Experiment gives DyAs (Fm-3m) a volume of 24.14 Å³/atom (diffraction). Calculations on DyAs in Fm$\bar{3}$m with PBEsol, at 300 K with vibrations yield a mean atomic volume at room temperature from the PBEsol functional with lattice vibrations of 23.77 Å3/atom. Experiment gives ScP (Fm-3m) a volume of 18.74 Å³/atom (diffraction). With PBEsol, at 300 K with vibrations, we obtain for rock-salt ScP a mean atomic volume at room temperature from the PBEsol functional with lattice vibrations of 18.28 Å3/atom. With PBEsol, at 300 K with vibrations, we obtain for BeSi$_{2}$As$_{2}$ in I4$_{1}$/amd a mean atomic volume at room temperature from the PBEsol functional with lattice vibrations of 19.16 Å3/atom. When NbSiAs (P4/nmm) is measured, the volume is 16.04 Å³/atom (diffraction). Calculations on NbSiAs in P4/nmm with PBEsol, at 300 K with vibrations yield a mean atomic volume at room temperature from the PBEsol functional with lattice vibrations of 15.98 Å3/atom. Calculations on MgCu4P2 in P42/mnm with PBEsol, at 300 K with vibrations yield a mean atomic volume at room temperature from the PBEsol functional with lattice vibrations of 13.54 Å3/atom. With PBEsol, at 300 K with vibrations, we obtain for SrOsSi$_{3}$ in I4mm a mean atomic volume at room temperature from the PBEsol functional with lattice vibrations of 18.26 Å3/atom. Calculations on LuIr$_{2}$BeB in I4mm with PBEsol, at 300 K with vibrations yield a mean atomic volume at room temperature from the PBEsol functional with lattice vibrations of 13.60 Å3/atom. Calculations on Ac$_{4}$Sn$_{3}$ in I$\bar{4}$3d with PBEsol, at 300 K with vibrations yield a mean atomic volume at room temperature from the PBEsol functional with lattice vibrations of 36.61 Å3/atom. With PBEsol, at 300 K with vibrations, we obtain for LiSmCu$_{2}$P$_{2}$ in P$\bar{3}$m1 a mean atomic volume at room temperature from the PBEsol functional with lattice vibrations of 15.11 Å3/atom. With PBEsol, at 300 K with vibrations, we obtain for Ni$_{3}$InAs in P$\bar{6}$m2 a mean atomic volume at room temperature from the PBEsol functional with lattice vibrations of 14.06 Å3/atom. With PBEsol, at 300 K with vibrations, we obtain for Al$_{2}$Si$_{5}$P$_{3}$ in I$\bar{4}$m2 a mean atomic volume at room temperature from the PBEsol functional with lattice vibrations of 19.93 Å3/atom. With PBEsol, at 300 K with vibrations, we obtain for TbTl$_{7}$ in Fm$\bar{3}$m a mean atomic volume at room temperature from the PBEsol functional with lattice vibrations of 27.64 Å3/atom.